When ScNi2Si2 (#139) is calculated with OFR2, the calculated band gap is 0.00 eV.

When Zr5Ru3 (#123) is calculated with r²SCAN, the bulk modulus is 155 GPa.

When BaAg9Zn3 (C2/m) is calculated with r²SCAN, the states at the Fermi level per eV per atom of its element (Ba 5d) is 0.80, the states at the Fermi level per eV per atom of its element (Ag 4d) is 0.041 and the states at the Fermi level per eV per atom of its element (Zn 3d) is 0.007.

We ran rev-vdW-DF2 on MnGe4S5 (#79) (spin-restricted) and found that its energy relative to the ferromagnetic start is 1551 meV per Mn atom.

We ran r²SCAN on the (100) face of lead aluminate (#40) (half a plane of PbO termination above AlO, from the bulk band edges) and found that its surface electron affinity is 2.61 eV.

When a neutral Au monovacancy (site 6 of 7) in Pt2Au13 (#2) (30 atoms per supercell) is calculated with r²SCAN, the density of states within about 0.4 eV of the Fermi level is 0.305 states/eV per atom.

When ScNi5 (#191) is calculated with PBEsol+DMFT at 600 K with a fixed double counting, paramagnetic, the paramagnet's gap by DMFT is 0.0 eV, the mass enhancement by DMFT is 1.65, the electronic heat capacity coefficient γ by DMFT, per formula unit is 35.1 mJ/(mol K²), the largest instantaneous local moment along one axis by DMFT is 1.03 μB and the paramagnet's largest lasting local moment along one axis by DMFT is 0.17 μB.

When calcium scandium germanate garnet is calculated with a hybrid's calculation of manganese's light (HSE06 ΔSCF on r2SCAN+U's structure, scaled to measurement), the energy of Mn²⁺'s emission is 2.23 eV.